{"compound": "VMn2B4", "space_group": "Immm", "method": "DFT (r2SCAN)", "average Bader charge of V [e]": 1.33, "average Bader charge of Mn [e]": 0.71, "average Bader charge of B [e]": -0.69}
{"compound": "LaPt2InSi", "space_group": "P4/nmm", "method": "DFT (r2SCAN)", "unscreened free-electron (Drude) plasma energy [eV]": 4.89, "smallest principal value of unscreened ħω_p [eV]": 4.17, "lowest plasmon energy [eV]": 13.84, "solar absorptance of an opaque sample [%]": 41, "visible light transmittance of a 10 nm film [%]": 37, "hyperbolic spectral bandwidth Δ(ħω) [eV]": 0.00}
{"compound": "NiIr2Sn4", "space_group": "R-3m", "method": "DFT (r2SCAN)", "product of resistivity and electron mean free path along the least favourable axis [×10⁻¹⁶ Ω m²]": 53.2}
{"compound": "SbAsO4", "space_group": "P21/m", "method": "r2SCAN+rVV10", "modulus of elasticity in shear [GPa]": 21.7, "Young modulus [GPa]": 54.7, "lateral contraction ratio ν": 0.26, "density [g cm⁻³]": 4.94, "bulk modulus (K) [GPa]": 32.6, "AU": 4.0}
{"compound": "CsH3P2O6", "space_group": "P-1", "system": "(110) surface, ending in P over CsO, from the bulk band edges", "method": "hybrid DFT (HSE06)", "CBM depth below vacuum [eV]": -0.3}
{"compound": "CoSbAs", "space_group": "Pmn21", "method": "hybrid DFT (HSE06)", "calculated Eg^SOC [eV]": 0.00}
{"compound": "MgCu2SiSe3Te", "space_group": "Cm", "method": "DFT-PBEsol", "lowest optical phonon frequency at Γ (imaginary shown as negative) [1/cm]": 48.09}
{"compound": "Ca2ZnSi3", "space_group": "Imm2", "method": "DFT (r2SCAN)", "density of states at the Fermi level [per eV per atom]": 0.34}
{"compound": "Sr2FeAl3O8", "space_group": "P21", "method": "DFT (r2SCAN)", "bulk elastic modulus [GPa]": 77}
{"compound": "P2O5", "space_group": "P4122", "method": "DFT (r2SCAN)", "cell volume per atom [Å³ per atom]": 12, "measured": "P2O5 (Pnma): volume 11.69 Å³/atom (diffraction)"}
{"compound": "C15 LaRh2(210) slab", "method": "DFT (r2SCAN)", "E_surf [J/m2]": 1.6}
{"compound": "Bi2S3", "space_group": "C2/m", "method": "HSE06 + spin-orbit coupling", "ni at 300 K [cm⁻³]": 7.7e+13, "ni at 600 K [cm⁻³]": 9.3e+16, "ni at 900 K [cm⁻³]": 1.4e+18}
{"compound": "Ba2SrSnSe4(001) slab", "space_group": "P2/m", "system": "terminated by half a layer of BaSn, with 2 Se beneath, from the bulk band edges", "method": "hybrid DFT (HSE06)", "CBM depth below vacuum [eV]": 1.0}
{"compound": "Co7Al", "space_group": "Fm-3m", "method": "PET-OMat-S (machine-learned potential)", "bulk elastic modulus [GPa]": 150}
{"compound": "C5H8N6O", "space_group": "P-1", "method": "r2SCAN+rVV10", "elastic stiffness constant C45 [GPa]": 6.7, "elastic stiffness constant C46 [GPa]": 5.4, "elastic stiffness constant C56 [GPa]": 3.8}
{"compound": "Ag4ZnIn2", "space_group": "C2/m", "method": "DFT (r2SCAN)", "Ag 4d partial density of states at the Fermi level per eV per Ag atom": 0.041, "Zn 3d partial density of states at the Fermi level per eV per Zn atom": 0.005, "In 5s partial density of states at the Fermi level per eV per In atom": 0.11, "In 5p partial density of states at the Fermi level per eV per In atom": 0.42}